Calculations on Zr9S2(101) (I41/amd)/Ni2Si(001) (Pnma) with r²SCAN+rVV10 yield a work of separation of 4.32 J/m², a shortest distance across of 2.33 Å and a contact potential of -1.22 eV. With r2SCAN meta-GGA, we obtain for CaCuMg14O16 (Pmmm) a volume of 9.6 Å³ per atom. Calculations on a random alloy of BiFe0.625Al0.375O3 (R3c) with r²SCAN+U yield a volume of 12.1 Å³ per atom. With r²SCAN with spin–orbit coupling, we obtain for free carriers (electrons) in CaSr5Te6 (No. 12) a Seebeck coefficient at 600 K (doping 1e+18 per cm³) of -572 μV/K, a Seebeck coefficient at 600 K (doping 1e+19 per cm³) of -375 μV/K, a Seebeck coefficient at 600 K (doping 1e+20 per cm³) of -187 μV/K and a Seebeck coefficient at 600 K (doping 1e+21 per cm³) of -53 μV/K. Calculations on Ge7MnSeTe7 (No. 8) with r2SCAN meta-GGA (remark: doubtful) yield a hole mass (harmonic mean over directions) of 0.205 m_e. Calculations on Gd2Ti2O7 (Cmc21) with r2SCAN meta-GGA yield a formation energy of -3.56 eV per atom. In the lab, Gd2Ti2O7 (Fd-3m) shows a formation enthalpy of -3823 kJ/mol, or -3.602 eV/atom (high-temperature oxide melt solution calorimetry). With r2SCAN meta-GGA, we obtain for Si2Th3 (No. 127) a formation energy of -0.68 eV per atom. In the lab, it shows a formation enthalpy of -284.9 kJ/mol, or -0.5906 eV/atom (tetragonal, 298 K). Calculations on Sr2RhSn2 (C2/m) with r2SCAN meta-GGA yield a field gradient Vzz (Rh) of 5.63 ×10²¹ V/m² and a field gradient's asymmetry (Rh) of 0.18. Calculations on SrIn3 (Pmmn) with r2SCAN meta-GGA yield a wavelength (dip in reflectance) of 600 nm and a reflectance (dip in reflectance) of 63 %. With r2SCAN meta-GGA, we obtain for O12PoSc6 (No. 148) a mean electron effective mass of 4.80 electron masses. With GGA-PBEsol, we obtain for half-Heusler FeSbV ([001] axis strained by +1.5%, remaining dimensions unchanged) an energy relative to the unstrained cell of 3.216 meV/atom and a uniaxial stress, positive in tension of 4.416 GPa. With r2SCAN meta-GGA, we obtain for Ir3PdSn4 (P2/m) a bulk modulus of 155 GPa. Calculations on a substitutional S impurity at the O site (SO) in Ba3(PO4)2 (tribasic barium phosphate) (No. 166) (Wyckoff site 6c, atomic coordinates 0, 0, 0.33) with HSE06 hybrid DFT yield a transition level above valence band (+2/0) of 1.49 eV, a transition level below conduction band (+2/0) of 5.51 eV, a transition level above valence band (0/-2) of 6.12 eV and a transition level below conduction band (0/-2) of 0.88 eV. Calculations on AsCrO6Sr (No. 149) with r²SCAN+U (remark: without LO-TO splitting) yield a highest zone-center phonon frequency of 725 cm⁻¹. Calculations on CoLi5O4 (No. 41) with r²SCAN+U (remark: not an altermagnet) yield a spin polarisation of a current along its best direction of 0.00 %, a largest altermagnetic splitting of 0.00 eV and a mean altermagnetic splitting of 0.000 eV. Calculations on AsBa6S2Se3 (No. 12) with r²SCAN+rVV10 yield a mean electron effective mass of 25.00 electron masses. Calculations on AlCaMgSr (No. 216) with r2SCAN meta-GGA yield a plasma frequency of 4.31 eV, a rms Fermi velocity of 6.29 ×10⁵ m/s and a resistivity times mean free path of 17.0 ×10⁻¹⁶ Ω m². Calculations on C9H11MnN9O2 (No. 15) with r²SCAN+rVV10 and HSE06 yield an electronic permittivity of 3.00, an ionic permittivity of 1.20, a refractive index of 1.73, a birefringence of 0.419, a reflectance below the gap of 0.072 and an electronic polarisability of 29.3 Å³ per formula unit. Calculations on GaHgSbTe (No. 160) with r²SCAN+rVV10 yield a vibrational free energy (50 K) of 19 meV/atom, a vibrational free energy (100 K) of 10 meV/atom, a vibrational free energy (200 K) of -21 meV/atom, a vibrational free energy (298 K) of -64 meV/atom, a vibrational free energy (600 K) of -238 meV/atom and a vibrational free energy (1000 K) of -530 meV/atom. Calculations on p-type transport in La2Mo2O9 (lanthanum dimolybdate) (No. 1) with HSE06 with spin–orbit coupling (remark: The holes are so heavy that they may hop rather than move in bands, which the calculation assumes) yield a Seebeck coefficient at 900 K (doping 1e+18 per cm³) of 821 μV/K, a Seebeck coefficient at 900 K (doping 1e+19 per cm³) of 622 μV/K, a Seebeck coefficient at 900 K (doping 1e+20 per cm³) of 424 μV/K and a Seebeck coefficient at 900 K (doping 1e+21 per cm³) of 224 μV/K. Calculations on AuGaGeSe4 (No. 82) with HSE06 hybrid DFT yield a formation energy of -0.39 eV per atom. Calculations on In interstitial migration in Si2N2O (disilicon dinitride oxide) (No. 36) (orthorhombic, +1 charge state) with HSE06 hybrid DFT yield a migration barrier (along [0 0 1]) of 0.82 eV. Calculations on CaCu3Ga2O12Ta2 (No. 201) with r2SCAN meta-GGA yield a calculated least direct gap of 1.64 eV and a calculated band gap with spin-orbit coupling of 1.63 eV. With r2SCAN meta-GGA, we obtain for BiCu3Se4 (Pmn21) a mean on site force constant (Bi) of 114 N/m, a mean on site force constant (Cu) of 76 N/m and a mean on site force constant (Se) of 105 N/m.